rVV10 run on C5H6N2O5 (P-1), at 3 GPa finished: lattice constant a = 5.639 Å, unit-cell edge length b = 6.280 Å, c-axis lattice parameter = 8.980 Å, density = 1.997 g/cm^3, average nearest-neighbor distance = 1.125 Å, minimum first-shell distance around N = 1.043 Å; vs lab value: C5H6N2O5 (P-1): a = 5.899, b = 6.929, c = 9.592 Å (single crystal, 298 K, single-crystal X-ray diffraction, on the paper's own axes)